First-principles data

DFT (PBEsol) run on MoMn2B4 [Immm] finished: a-axis resistivity at 300 K = 12 μΩ cm, b-axis resistivity at 300 K = 11 μΩ cm, electrical resistivity along the c axis at 300 K = 18 μΩ cm
DFT (PBEsol) run on UNi2P2 [I4/mmm], +2.25% uniaxial strain along [110] (remark: doubtful: the average over energy may be far from the value at the Fermi level itself, and can even change the other way) finished: density of states N(E) averaged over approximately E_F ± 0.2 eV = 1.330 states/eV per atom
HISS+SOC run on CoRuLaB2 [#119], (100)-oriented surface, thickness t = 7.5 Å finished: WF = 3.96 eV
r2SCAN+rVV10 run on Hg4K3F12 [#204] finished: shear modulus of elasticity = 14 GPa, Young's modulus = 40 GPa
DFT (r2SCAN) run on zirconium pyrophosphate [#58] finished: E_hull = 19 meV per atom, energy of cohesion = 6.07 eV atom⁻¹, calculated density = 2.81 g/cm^3; vs measured: ZrP2O7 (cubic, Pa-3): density = 3.135 g/cm³
r2SCAN + spin-orbit coupling run on Fe2Nb2Ta3 [#139] finished: magnetocrystalline anisotropy K = 5.21 MJ/m³, magnetic anisotropy energy (MAE) = 1.8 meV per magnetic atom
r2SCAN+rVV10 with HSE06 band edges run on I-42d AgAlS2(110) on F-43m ZnS(110) finished: ΔE_v (film relative to the substrate) = 0.250 eV, ΔE_c (film relative to the substrate) = 0.0381 eV
DD-r2SCANH run on AlCuMg2Se4 [#121], biaxially strained by +3% in the (100) plane, cell otherwise fixed finished: computed band gap = 3.02 eV
DFT (r2SCAN) run on BaCa2Ti2H14 [I4/mmm] finished: number of electrons in occupied 5p states per Ba atom = 6.0, occupied Ba 5p band centre relative to the VBM = -11.90 eV, number of electrons in occupied 3d states per Ti atom = 3.0, occupied Ti 3d band centre relative to the VBM = -1.90 eV, number of electrons in occupied 1s states per H atom = 1.4, occupied H 1s band centre relative to the VBM = -2.69 eV
r2SCAN+rVV10 run on AlCuCOCl4 [#2], (001)-oriented surface, terminated by Cl over Cl and CuAlCO finished: scalar surface stress ½ Tr f (positive if tensile) = 0.2 N/m
DFT (r2SCAN) run on Rh2Ni6Co [#12] finished: magnetization = 0.91 T, Fermi-level spin polarization = -60 %
hybrid DFT (HSE06) run on beta-tin selenide [#63], (131)-oriented surface, terminated by Sn over Se, from the bulk band edges finished: CBM depth below vacuum = 4.14 eV; vs measured: SnSe (orthorhombic (GeS-type, Pnma)): surface electron affinity = 4.03 eV ((100) face, photoemission plus optical absorption)
DFT (r2SCAN) run on chalcopyrite zinc silicon phosphide [#122], -2.4% (110) biaxial strain finished: hole effective mass (harmonic mean over directions) = 0.290 m0, E_strain = 14.32 meV per atom, average in-plane stress (σ_xx + σ_yy)/2 (tensile > 0) = -5.160 GPa; vs measured: unstrained ZnSiP2 (I-42d): hole mass = 0.4 m_e (300 K, Hall effect)
r2SCAN+rVV10 shifted to the HSE06 gap run on PaS4I [#11] finished: computed blueshift of the absorption onset from the bandgap = 0.33 eV, photon energy hν at the 10 per micron onset of direct absorption = 2.52 eV, absorption coefficient at 589 nm from direct transitions = 0.88 per μm, photovoltaic efficiency limit of a 0.5 μm film from direct optical transitions = 17.0 %
r2SCAN+rVV10 run on C14H12CuN4O4 [#14] finished: shear modulus of elasticity = 9.2 GPa, Young's modulus = 24.0 GPa, Poisson ratio (ν) = 0.30, calculated density = 1.82 g/cm^3, bulk modulus = 15.6 GPa, universal elastic anisotropy index = 10
DFT (r2SCAN) run on Au6Zr2Mg [#12] finished: Fermi-level density of states = 0.38 per eV per atom
r2SCAN+rVV10 run on Cs6SI2Br2 [#12] finished: m_e* (DOS) = 0.50 m0, conduction band effective density of states N_c at 300 K = 9e+18 per cm³, energy separation to the next conduction band = 1.49 eV, hole density-of-states effective mass = 30 m0, effective density of states for holes at T = 300 K = 4.1e+21 per cm³, energy separation between the two highest valence bands = 0.00 eV
r2SCAN+rVV10 with HSE06 band edges run on cubic ZnTe(110) deposited on orthorhombic Sr3GeO(100) finished: ΔE_v (film relative to the substrate) = -1.19 eV, ΔE_c (film relative to the substrate) = 0.182 eV
DFT (r2SCAN) run on Pt3SrSi [#12] finished: N(E_F) including spin-orbit coupling = 0.38 per eV per atom
DFT (r2SCAN) run on BaGeTeO6 [#188] finished: u_rms of Ba along c at 298 K = 0.075 Å, Ba RMS displacement ⊥ c at 298 K = 0.090 Å, u_rms of Ge along c at 298 K = 0.082 Å, Ge RMS displacement ⊥ c at 298 K = 0.063 Å, u_rms of Te along c at 298 K = 0.076 Å, Te RMS displacement ⊥ c at 298 K = 0.060 Å
r2SCAN+U run on Ta4FeNiO12 [#65] finished: energy offset ΔE to the next same-spin valence band = 0.99 eV
r2SCAN+rVV10 shifted to the HSE06 gap run on RbKSe3 [Cmc21] finished: computed blueshift of the absorption onset from the bandgap = 0.13 eV, photon energy hν at the 10 per micron onset of direct absorption = 2.11 eV, absorption coefficient at 589 nm from direct transitions = 9.9 per μm, photovoltaic efficiency limit of a 0.5 μm film from direct optical transitions = 25.3 %
DFT (r2SCAN) run on β-ytterbium disilicate finished: E_hull = 0.0 meV per atom, energy of cohesion = 6.32 eV atom⁻¹, calculated density = 6.14 g/cm^3, ΔH_f (incl. SOC) = -3.314 eV atom⁻¹; vs measured: density = 6.15 g/cm³ (keiviite, monoclinic, thortveitite group)
HISS run on Pd2InHf [P4/mmm], on the lattice of Pd2InAl finished: softest optical mode frequency at q = 0 (negative if unstable) = 123.2 cm⁻¹